Simulation summary

With GW (G₀W₀@r2SCAN), we obtain for K2NiF4-type Ca2GeO4 (I4/mmm) a calculated bandgap energy of 5.86 eV. Calculations on MgCr2O4 (Fd-3m) with PBE+D3 yield a calculated bandgap energy of 1.79 eV. Measurements on MgCr2O4 (Fd-3m) find a band gap of 2.98 eV (nanostructure). Calculations on BSCl (Pnma) with HSE yield a calculated bandgap energy of 3.83 eV. Calculations on CsCoO2 (I-42d) with HSE yield a calculated bandgap energy of 2.88 eV. Calculations on NpAl3 (Pm-3m) (+4.5% uniaxial strain along [110]) with GGA-PBEsol (remark: not the ground state) yield a calculated bandgap energy of 0.00 eV. With r2SCAN+rVV10, we obtain for CsY(SeO3)Cl2 (P21/c) a calculated bandgap energy of 4.92 eV. Calculations on beta-tridymite SiO2 (+2.25% shear strain between [11-20] and [0001]) with r²SCAN yield a calculated bandgap energy of 6.04 eV. In experiments on unstrained SiO2 (phase not stated), the band gap is 9.0 eV (300 K). With SCAN, we obtain for MgLaScO4 (Aem2) a calculated bandgap energy of 3.96 eV.